First-principles data

* C28H28Cl2Sn2 (space group P-1): r2SCAN+rVV10 energy above the convex hull 174 meV/atom, cohesive energy per atom 4.88 eV per atom, volumetric mass density 1.75 g/cm³, formation energy E_f calculated with spin–orbit coupling (SOC) -0.036 eV per atom
* Ce2Fe2O5S2 (space group I4/mmm, tetragonal): r2SCAN energy above the convex hull 130 meV/atom, cohesive energy per atom 5.72 eV per atom, volumetric mass density 5.23 g/cm³
* Rb3TbHo2Se6 (space group C2/m, monoclinic): r2SCAN+rVV10 (remark: 4f levels left out) energy above the convex hull 0.0 meV/atom, volumetric mass density 5.64 g/cm³
* Li4Fe3Cr3Sn2O16 (space group P1, triclinic): r2SCAN+U energy above the convex hull 44 meV/atom, volumetric mass density 4.86 g/cm³, formation energy E_f calculated with spin–orbit coupling (SOC) -2.028 eV per atom
* C28H24Cl2CuN16O8 (space group P-1, triclinic): r2SCAN+rVV10 energy above the convex hull 506 meV/atom, cohesive energy per atom 4.74 eV per atom, volumetric mass density 1.79 g/cm³
* TiBr2 (space group P-3m1): r2SCAN+U+rVV10 energy above the convex hull 0.0 meV/atom, volumetric mass density 4.23 g/cm³ [lab value: density 4.66 g/cm³ (CdI2 type, X-ray diffraction)]
* Ni6OF11 (space group Cm): r2SCAN+U energy above the convex hull 34 meV/atom, volumetric mass density 4.81 g/cm³
* CaCo3(CO3)4 (space group P1, triclinic): r2SCAN+U energy above the convex hull 23 meV/atom, volumetric mass density 3.68 g/cm³
* ordered Rb1.5Na0.5CeS3 (space group C2/m, monoclinic): r2SCAN+rVV10 energy above the convex hull 0.0 meV/atom, cohesive energy per atom 4.39 eV per atom, volumetric mass density 3.70 g/cm³
* Sr2Eu(PO4)2 (space group R-3m, rhombohedral): r2SCAN energy above the convex hull 12 meV/atom, cohesive energy per atom 5.84 eV per atom, volumetric mass density 5.16 g/cm³
* Cs2SnBr4Cl2 (space group C2/m, monoclinic): r2SCAN+rVV10 energy above the convex hull 35 meV/atom, cohesive energy per atom 3.07 eV per atom, volumetric mass density 4.30 g/cm³, formation energy E_f calculated with spin–orbit coupling (SOC) -1.562 eV per atom
* RbKSrCl4 (space group I4mm, tetragonal): r2SCAN+rVV10 energy above the convex hull 115 meV/atom, cohesive energy per atom 3.74 eV per atom, volumetric mass density 2.35 g/cm³
* ordered Hf0.5Ti0.5S3 (space group Pm, monoclinic): r2SCAN+rVV10 energy above the convex hull 11 meV/atom, cohesive energy per atom 5.02 eV per atom, volumetric mass density 4.45 g/cm³, formation energy E_f calculated with spin–orbit coupling (SOC) -1.265 eV per atom
* C26H18N6PtS4 (space group P-1): r2SCAN+rVV10 energy above the convex hull 276 meV/atom, cohesive energy per atom 5.19 eV per atom, volumetric mass density 1.96 g/cm³, formation energy E_f calculated with spin–orbit coupling (SOC) 0.081 eV per atom
* Zn4O(AsO4)2 (space group P21/c): r2SCAN energy above the convex hull 0.0 meV/atom, cohesive energy per atom 4.02 eV per atom, volumetric mass density 5.15 g/cm³
* Ba2PdBr6 (space group P2_1/c, monoclinic): r2SCAN+rVV10 energy above the convex hull 21 meV/atom, cohesive energy per atom 3.79 eV per atom, volumetric mass density 4.95 g/cm³
* HgGe(PO4)2 (space group C2/m, monoclinic): r2SCAN energy above the convex hull 0.0 meV/atom, cohesive energy per atom 4.75 eV per atom, volumetric mass density 5.11 g/cm³, formation energy E_f calculated with spin–orbit coupling (SOC) -1.930 eV per atom
* K2HoNpO6 (space group Fm-3m, cubic): r2SCAN (remark: 4f levels left out) energy above the convex hull 10 meV/atom, volumetric mass density 6.25 g/cm³
* Sn3O2F2 (space group Pnma): r2SCAN+rVV10 energy above the convex hull 84 meV/atom, cohesive energy per atom 4.35 eV per atom, volumetric mass density 5.07 g/cm³, formation energy E_f calculated with spin–orbit coupling (SOC) -1.790 eV per atom
* TiMnRuSb (space group F-43m, cubic): r2SCAN energy above the convex hull 204 meV/atom, cohesive energy per atom 4.52 eV per atom, volumetric mass density 9.33 g/cm³, formation energy E_f calculated with spin–orbit coupling (SOC) -0.328 eV per atom
* ordered Hf0.5Zr0.5O2 (space group P-4m2, tetragonal): r2SCAN energy above the convex hull 38 meV/atom, cohesive energy per atom 7.64 eV per atom, volumetric mass density 8.25 g/cm³, formation energy E_f calculated with spin–orbit coupling (SOC) -3.731 eV per atom
* AgCu2MgO2(SeO4)2 (space group P1): r2SCAN+U energy above the convex hull 121 meV/atom, volumetric mass density 4.48 g/cm³
* BiAuS2 (space group Pm, monoclinic): r2SCAN+rVV10 energy above the convex hull 83 meV/atom, cohesive energy per atom 3.35 eV per atom, volumetric mass density 7.99 g/cm³, formation energy E_f calculated with spin–orbit coupling (SOC) -0.148 eV per atom
* Ba3SrU2O9 (space group C2, monoclinic): r2SCAN+U (remark: One compound that might be among its lowest competing phases, Ba17U11O42 (from the Materials Project, space group P-1, with 70 atoms in its primitive cell), went uncalculated, so the energy above the hull may be too low) energy above the convex hull 0.0 meV/atom